PdTeSe [P3m1, trigonal] was studied in PBEsol+DMFT, where its Sommerfeld coefficient γ equals 3.033 mJ/(mol K²).
NbSc2Mg2 [I4/mmm, tetragonal] was studied in PBEsol+DMFT, where its Sommerfeld coefficient γ equals 13.155 mJ/(mol K²).
Ca2Ag [C2/m] was studied in r2SCAN, where its ΔE_hull equals 18 meV atom⁻¹, its E_coh equals 2.56 eV/atom, its total density of states (TDOS) at EF equals 0.71 per eV per atom, its Sommerfeld constant without mass enhancement equals 5.04 mJ/(mol K²) and its density equals 3.25 g cm⁻³.
Within r2SCAN, Ca2Au2Al [C2/c] is found to have a ΔE_hull of 53 meV atom⁻¹, an E_coh of 3.66 eV/atom, a total density of states (TDOS) at EF of 0.54 per eV per atom, a Sommerfeld constant without mass enhancement of 6.30 mJ/(mol K²), a density of 7.14 g cm⁻³ and a formation energy per atom including spin-orbit coupling of -0.758 eV/atom.
Within r2SCAN, Ni3Mg5 [C2/c, monoclinic] is found to have a ΔE_hull of 94 meV atom⁻¹, an E_coh of 2.85 eV/atom, a total density of states (TDOS) at EF of 0.42 per eV per atom, a Sommerfeld constant without mass enhancement of 7.84 mJ/(mol K²) and a density of 3.86 g cm⁻³.
InAg2Ca4 [P63/mmc, hexagonal] was studied in r2SCAN, where its ΔE_hull equals 62 meV atom⁻¹, its E_coh equals 2.67 eV/atom, its total density of states (TDOS) at EF equals 0.68 per eV per atom, its Sommerfeld constant without mass enhancement equals 11.27 mJ/(mol K²) and its density equals 4.10 g cm⁻³.
Within PBEsol+DMFT, Ti3PO2 [P-3m1, trigonal] is found to have a Sommerfeld coefficient γ of 15.618 mJ/(mol K²).
Within r²SCAN+rVV10, wurtzite copper monoiodide (CuI) [P63mc, hexagonal] is found to have a CV at 50 K of 25.2 J/(mol K), a CV at 100 K of 40.4 J/(mol K), a CV at 200 K of 47.2 J/(mol K), a CV at 298 K of 48.6 J/(mol K), a CV at 600 K of 49.6 J/(mol K) and a CV at 1000 K of 49.8 J/(mol K). Experiment gives CuI (F-43m) a heat capacity of 54.1 J/(mol K) (298 K).
aluminum orthoniobate (AlNbO4) [I41md, tetragonal] was studied in r2SCAN, where its vibrational contribution to the entropy at 50 K equals 4.8 J/(mol K), its vibrational contribution to the entropy at 100 K equals 17.4 J/(mol K), its vibrational contribution to the entropy at 200 K equals 55.2 J/(mol K), its vibrational contribution to the entropy at 298 K equals 92.4 J/(mol K), its vibrational contribution to the entropy at 600 K equals 178.8 J/(mol K) and its vibrational contribution to the entropy at 1000 K equals 250.8 J/(mol K).
Within PBEsol+DMFT, V2MoSe6 [P-1] (C2/m order) is found to have a Sommerfeld coefficient γ of 8.820 mJ/(mol K²).
Within r2SCAN, BaSi3 [P63/mmc] is found to have a ΔE_hull of 116 meV atom⁻¹, an E_coh of 4.24 eV/atom, a total density of states (TDOS) at EF of 0.34 per eV per atom, a Sommerfeld constant without mass enhancement of 3.20 mJ/(mol K²) and a density of 3.92 g cm⁻³.
Within PBEsol+DMFT, NbSrO2 [R-3m, rhombohedral] is found to have a Sommerfeld coefficient γ of 5.228 mJ/(mol K²).
MoZrP [P-62m, hexagonal] was studied in PBEsol+DMFT, where its Sommerfeld coefficient γ equals 2.856 mJ/(mol K²).
Within r2SCAN, AlPt6Mg [P4/mmm, tetragonal] is found to have a ΔE_hull of 8 meV atom⁻¹, an E_coh of 5.60 eV/atom, a total density of states (TDOS) at EF of 0.73 per eV per atom, a Sommerfeld constant without mass enhancement of 13.76 mJ/(mol K²), a density of 16.99 g cm⁻³ and a formation energy per atom including spin-orbit coupling of -0.645 eV/atom.
Within PBEsol+DMFT, V2Ta3Nb2C7 [R3m] is found to have a Sommerfeld coefficient γ of 14.76 mJ/(mol K²).
TiZrSb [P4/nmm, tetragonal] was studied in r2SCAN, where its ΔE_hull equals 0.0 meV atom⁻¹, its E_coh equals 5.04 eV/atom, its total density of states (TDOS) at EF equals 0.56 per eV per atom, its Sommerfeld constant without mass enhancement equals 3.93 mJ/(mol K²), its density equals 7.01 g cm⁻³ and its formation energy per atom including spin-orbit coupling equals -0.729 eV/atom.
Cu4Y4K2Se9 [C2/m, monoclinic] was studied in r²SCAN, harmonic, at constant volume, where its constant-volume heat capacity at 298 K (r2SCAN, harmonic approximation) equals 456 J/(mol K).
SnPt2 [Pnma, orthorhombic] was studied in r2SCAN, where its ΔE_hull equals 73 meV atom⁻¹, its E_coh equals 5.26 eV/atom, its total density of states (TDOS) at EF equals 0.27 per eV per atom, its Sommerfeld constant without mass enhancement equals 1.89 mJ/(mol K²), its density equals 16.14 g cm⁻³ and its formation energy per atom including spin-orbit coupling equals -0.338 eV/atom.
Within r²SCAN+rVV10, CuIn2PSe2 [I-4m2] is found to have a vibrational contribution to the entropy at 50 K of 37.2 J/(mol K), a vibrational contribution to the entropy at 100 K of 90.0 J/(mol K), a vibrational contribution to the entropy at 200 K of 170.4 J/(mol K), a vibrational contribution to the entropy at 298 K of 224.4 J/(mol K), a vibrational contribution to the entropy at 600 K of 325.8 J/(mol K) and a vibrational contribution to the entropy at 1000 K of 401.4 J/(mol K).
Within r²SCAN+rVV10, amorphous silicon magnesium lanthanum oxynitride (Si0.53Mg0.39La0.08O1.241N0.219) (remark: a learned potential made the glass) is found to have a vibrational entropy S_vib at 300 K of 1.82 k_B per atom and a ZPE of 91.2 meV atom⁻¹.
PdIrCo [Pmmn, orthorhombic] was studied in r2SCAN, where its ΔE_hull equals 85 meV atom⁻¹, its E_coh equals 5.24 eV/atom, its total density of states (TDOS) at EF equals 0.91 per eV per atom, its Sommerfeld constant without mass enhancement equals 6.45 mJ/(mol K²), its density equals 14.66 g cm⁻³ and its formation energy per atom including spin-orbit coupling equals 0.066 eV/atom.
A15 Mo3Pt [Pm-3n] was studied in PBEsol, where its lowest zone-center optical phonon frequency (negative if imaginary) equals 93.89 cm-1, its average linear CTE at 300 K equals 6.795 10⁻⁶/K, its Grüneisen parameter at 300 K equals 2.246, its isobaric heat capacity at 300 K equals 98.48 J/(mol K) and its S at 298.15 K equals 137.36 J/(mol K).
Within r2SCAN, K3SbO3 [P213, cubic] is found to have a vibrational contribution to the entropy at 50 K of 27.3 J/(mol K), a vibrational contribution to the entropy at 100 K of 80.5 J/(mol K), a vibrational contribution to the entropy at 200 K of 164.5 J/(mol K), a vibrational contribution to the entropy at 298 K of 222.6 J/(mol K), a vibrational contribution to the entropy at 600 K of 336.0 J/(mol K) and a vibrational contribution to the entropy at 1000 K of 422.8 J/(mol K).
Within PBEsol+DMFT, SrRu2O6 [P-31m] is found to have a Sommerfeld coefficient γ of 9.396 mJ/(mol K²).
RuTiZr [Cmcm, orthorhombic] was studied in r2SCAN, where its ΔE_hull equals 51 meV atom⁻¹, its E_coh equals 6.07 eV/atom, its total density of states (TDOS) at EF equals 0.75 per eV per atom, its Sommerfeld constant without mass enhancement equals 5.31 mJ/(mol K²) and its density equals 7.71 g cm⁻³.
Pd5RuSc6 [Cmmm, orthorhombic] was studied in r2SCAN, where its ΔE_hull equals 11 meV atom⁻¹, its E_coh equals 5.12 eV/atom, its total density of states (TDOS) at EF equals 0.58 per eV per atom, its Sommerfeld constant without mass enhancement equals 16.3 mJ/(mol K²) and its density equals 7.12 g cm⁻³.
Within r2SCAN, ZrBe5 [P6/mmm, hexagonal] is found to have a lowest zone-center optical phonon frequency (negative if imaginary) of 273.3 cm-1, an average linear CTE at 300 K of 8.262 10⁻⁶/K, a Grüneisen parameter at 300 K of 1.175, an isobaric heat capacity at 300 K of 103.38 J/(mol K) and a S at 298.15 K of 77.34 J/(mol K).
monoclinic HfO2 [P21/c] was studied in r2SCAN, where its V(300 K) equals 11.64 Å3/atom, its theoretical density at a temperature of 300 K equals 10.01 g cm⁻³, its bulk modulus without zero-point or thermal effects equals 198 GPa, its bulk modulus K at T = 0 K equals 200 GPa, its bulk modulus K at T = 300 K equals 201 GPa and its isobaric heat capacity at 300 K equals 57.0 J/(mol K). In the lab, it shows a volume of 11.53 Å³/atom (diffraction), a density of 10.108 g/cm³ (monoclinic, baddeleyite type, 298 K, X-ray density), a bulk modulus of 195 GPa (X-ray diffraction under pressure) and a heat capacity of 60.3 J/(mol K) (298.15 K, evaluated compilation).
Within r2SCAN, Bi2Pd8Se [Immm, orthorhombic] is found to have a ΔE_hull of 64 meV atom⁻¹, an E_coh of 3.82 eV/atom, a total density of states (TDOS) at EF of 0.53 per eV per atom, a Sommerfeld constant without mass enhancement of 13.8 mJ/(mol K²), a density of 11.6 g cm⁻³ and a formation energy per atom including spin-orbit coupling of -0.147 eV/atom.
Cr2Zn9Ga3 [P-3m1] was studied in r2SCAN, where its ΔE_hull equals 54 meV atom⁻¹, its E_coh equals 2.06 eV/atom, its total density of states (TDOS) at EF equals 0.44 per eV per atom, its Sommerfeld constant without mass enhancement equals 14.7 mJ/(mol K²) and its density equals 6.96 g cm⁻³.
amorphous Te0.52Se0.3Sb0.18 was studied in r²SCAN+rVV10 (remark: a learned potential made the glass), where its vibrational entropy S_vib at 300 K equals 5.93 k_B per atom and its ZPE equals 18.4 meV atom⁻¹.
Within PBEsol+DMFT, Sr3Ti2O6 [I4/mmm] is found to have a Sommerfeld coefficient γ of 13.00 mJ/(mol K²).